MnO6SnTe (P-31c) by HSE06 → highest Mn on-site moment magnitude within atom-centered spheres 4.37 μ_B [experiment: MnO6SnTe (chiral trigonal, MnSb2O6 type, P321): ordered moment = 5.1 μB (for Mn, 3 K, neutron powder diffraction)]
F6Fr2PdRb (I4/mmm) by HSE06 → highest Pd on-site moment magnitude within atom-centered spheres 0.62 μ_B, highest F on-site moment magnitude within atom-centered spheres 0.12 μ_B
Ba3CrO9Ti2 (C2/m) by HSE06 → highest Cr on-site moment magnitude within atom-centered spheres 1.72 μ_B
Cu2F6Pd (C2/c) by HSE06 → highest Cu on-site moment magnitude within atom-centered spheres 0.80 μ_B
MgMn2O8P2 (P1) by HSE06 → highest Mn on-site moment magnitude within atom-centered spheres 4.22 μ_B
Li4MnNb2WO12 (P1) by HSE06 → highest Mn on-site moment magnitude within atom-centered spheres 2.62 μ_B
K3Sr2PtO6 (C2/m) by HSE06 → highest Pt on-site moment magnitude within atom-centered spheres 0.41 μ_B, highest O on-site moment magnitude within atom-centered spheres 0.11 μ_B
F6K2MnZn (Fm-3m) by HSE06 → highest Mn on-site moment magnitude within atom-centered spheres 4.25 μ_B